Calculated properties

Task: estimate the DFT-HSE06 result for Bi2Ga2Te5 (P-3m1).
Answer: calculated band gap 0.60 eV

In the lab, Na2PdC2 (P-3m1) shows a smallest direct gap of 2.09 eV (powder, diffuse reflectance).
Q: What does DFT-HSE06 give for Na2PdC2 (P-3m1)?
A: The calculated band gap is 1.55 eV.

Task: estimate the DFT-HSE06 result for ordered Ba0.5Ca0.5Te (I41/amd).
Answer: calculated band gap 2.31 eV

Task: estimate the DFT-r2SCAN result for Mg16AuZn12 (Cm).
Answer: calculated band gap 0.00 eV